Calculated properties

When FeWO4 (P2/c) is measured, the volume is 11.26 Å³/atom (diffraction). PET-OMATPES (a learned potential that was trained on r2SCAN), at its own relaxed structure and not DFT's predicts that ferberite (FeWO4) (P2/c) has a V/N of 10.8 Å³/atom.

DFT (r2SCAN) gives monoclinic GaAu3Cs3 (C2/m, monoclinic) a V/N of 36.7 Å³/atom.

Measurements on CoLa2O4 (Cmce) find a volume of 13.50 Å³/atom (diffraction). DFT (r2SCAN) gives tetragonal CoLa2O4 (I4/mmm, tetragonal) a V/N of 13.6 Å³/atom.

DFT (r2SCAN) gives orthorhombic Al3Co2La (Cmcm, orthorhombic) a V/N of 17.0 Å³/atom.

SCAN+rVV10 gives tetragonal SnSi6C (P-42m, tetragonal) ((001) plane strained biaxially by +2.4%) a V/N of 19.0 Å³/atom.

r2SCAN+rVV10 gives trigonal BiAg7Ge3O12 (P312, trigonal) a V/N of 13.2 Å³/atom.

DFT (r2SCAN) gives CeHo3S6 (P21/m) a V/N of 23.5 Å³/atom.

In the lab, UGeO4 (I41/a) shows a volume of 12.09 Å³/atom (diffraction). r2SCAN+U gives UGeO4 (I41/amd) a V/N of 13.7 Å³/atom.

Experiment gives IrGe (Pnma) a volume of 15.37 Å³/atom (diffraction). r2SCAN+SOC gives IrGe (Pnma) a V/N of 15.6 Å³/atom.

As measured, NaBe2BO3F2 (C2) has a volume of 10.66 Å³/atom (diffraction). DFT (r2SCAN) predicts that monoclinic NaBe2BO3F2 (C2, monoclinic) has a V/N of 10.5 Å³/atom.

DFT (r2SCAN) gives orthorhombic TiCdGdSbO7 (Imma, orthorhombic) a V/N of 12.2 Å³/atom.

DFT (r2SCAN) gives tetragonal SnTiAs (P4/nmm, tetragonal) a V/N of 21.0 Å³/atom.